First-principles data

Nd2BiN (P4/nmm), (001) surface, ending in Nd over Bi | r2SCAN+rVV10 | average surface stress (fxx + fyy)/2 (positive in tension) 0.6 N/m
α-TiPd (100), thickness t = 6.8 Å | HSE12s | density of states N(E) averaged over approximately EF ± 0.2 eV 0.983 states/eV per atom
Ti5Sn3 (P63/mcm, #193) | r2SCAN | unit-cell parameter a 8.046 Å | c 5.427 Å | calculated density 6.499 g/cm^3 | mean nearest-neighbor separation 2.745 Å [measured: a = 8.047, c = 5.451 Å (X-ray diffraction)]
Co3Cu3Bi2 (Amm2), on the lattice of Co3Cu3Sn2 | PBEsol | mean nearest-neighbor separation 2.483 Å | mean Bi-site bond distance (CN = 12) 2.669 Å
Bi4O4ICl3 (P4mm, #99) | HSE06 | theoretical bandgap 2.4 eV [measured: Bi4O4ICl3 (alloy, P4/nmm): band gap = 2.24 eV (optical absorption edge)]
CuAuSbTe (R-3m, #166) | r2SCAN | orbital-resolved DOS at EF for Cu 3d (eV⁻¹ per Cu atom) 0.25 | orbital-resolved DOS at EF for Au 5d (eV⁻¹ per Au atom) 0.11 | orbital-resolved DOS at EF for Sb 5s (eV⁻¹ per Sb atom) 0.036 | orbital-resolved DOS at EF for Sb 5p (eV⁻¹ per Sb atom) 0.60 | orbital-resolved DOS at EF for Te 5s (eV⁻¹ per Te atom) 0.015 | orbital-resolved DOS at EF for Te 5p (eV⁻¹ per Te atom) 0.68
Sr3Al2O6 (I4/mmm, #139) | PBEsol | effective mass of electrons 0.55 m_e
Y2Pt2Sn (Cmmm, #65) | r2SCAN | per-atom electron population of the occupied Sn(5p) states 2.9 | centre of gravity of the occupied Sn 5p states with respect to the Fermi energy -2.63 eV
Cs2NaAuF6 (I4/mmm, #139) | r2SCAN | single-crystal elastic constant C11 58.5 GPa | single-crystal elastic constant C12 25.1 GPa | single-crystal elastic constant C13 16.7 GPa | single-crystal elastic constant C33 48.8 GPa | single-crystal elastic constant C44 14.2 GPa | single-crystal elastic constant C66 22.2 GPa
CdZn4Se3Te2 (R3m, #160) | N12 | volume per atom 26 Å^3/atom
BaSr3In3 (R-3m, #166) | r2SCAN | shear modulus μ 14.7 GPa | E 36.7 GPa | lateral contraction ratio ν 0.25 | calculated density 4.49 g/cm^3 | bulk modulus (K) 24.5 GPa | universal anisotropy index A^U 0.43
Sr2ZnAsP (130) (Cmc21, #36), Sr-terminated, with Zn beneath | r2SCAN+rVV10 | displacement of surface strontium atoms away from the middle of the slab 0.10 Å
Fe2Co3 (C2/m, #12) | r2SCAN | local magnetic moment on Fe 2.90 μB
Ca2NiRhSn4 (Amm2, #38) | r2SCAN | plasma energy ħω_p 4.33 eV | root-mean-square Fermi velocity 6.48 ×10⁵ m/s | product of resistivity and mean free path 17.6 ×10⁻¹⁶ Ω m² | smallest intraband plasma frequency 3.83 eV | largest intraband plasma frequency 4.70 eV | resistivity × MFP along the best axis 14.3 ×10⁻¹⁶ Ω m²
crystalline TaN gate electrode on a-ZrO2, with 7 interfacial O atoms per nm² | r2SCAN (remark: a learned potential made the glass) | separated-electrode WF 6.487 eV
C6H4BClF3NO2 (C2/c) | r2SCAN+D3(BJ) | harmonic mean of the directional hole effective masses 6.280 m_e
GaAl3N4 (P-4m2), neutral Al vacancy (site 1 of 2), 32-atom cell | HSE06 (remark: doubtful) | total spin magnetic moment of the cell 0.500 μB | maximum site-projected spin moment 0.084 μB
KPt2S3 (R-3m, #166), conduction-band electrons | r2SCAN+SOC | peak thermoelectric power factor per relaxation time at 300 K 11 ×10¹⁰ W/(m K² s) | peak thermoelectric power factor per relaxation time at 600 K 28 ×10¹⁰ W/(m K² s) | peak thermoelectric power factor per relaxation time at 900 K 41 ×10¹⁰ W/(m K² s)
Sc5Zn2Sn (I4/mcm, #140) | r2SCAN (remark: metallic, and in good metals electrons carry most of the heat) | bulk modulus divided by modulus of rigidity 1.59 | longitudinal speed of sound 5.46 km/s | transverse sound velocity 3.19 km/s | Debye sound velocity vD 3.54 km/s | Debye characteristic temperature 380 K | minimum lattice thermal conductivity κ_min 0.86 W/(m K)
CaSe2O5 (Pbca), La on Ca's site | r2SCAN with HSE06 band edges (remark: further charges may be stable) | charge-state transition level (+1/0) referenced to the VBM 2.73 eV | charge-state transition level (+1/0) under the CBM 2.17 eV
YIrP (P63/mmc) | r2SCAN | unscreened free-carrier plasma energy ħω_p 5.57 eV | lowest principal unscreened plasma frequency 3.10 eV | energy of the lowest-lying plasmon 18.31 eV | localized surface plasmon resonance quality factor −ε1/ε2 at 633 nm 0.27 | solar absorptance at zero transmittance 44 %
SrAgSb (P63/mmc, #194) | r2SCAN+rVV10 | effective mass of electrons 0.28 m_e
Ag3BiTe3 (R-3), compare: mixture | PBEsol against the same mixture relaxed again | ΔE vs. competing-phase mixture (PBEsol) 33 meV per atom
RaReH9 (P63/mmc, #194) | r2SCAN | energy above the hull (EAH) 0.0 meV per atom | atomization energy per atom 3.06 eV atom⁻¹ | calculated density 5.77 g/cm^3 | DFT+SOC formation energy -0.325 eV atom⁻¹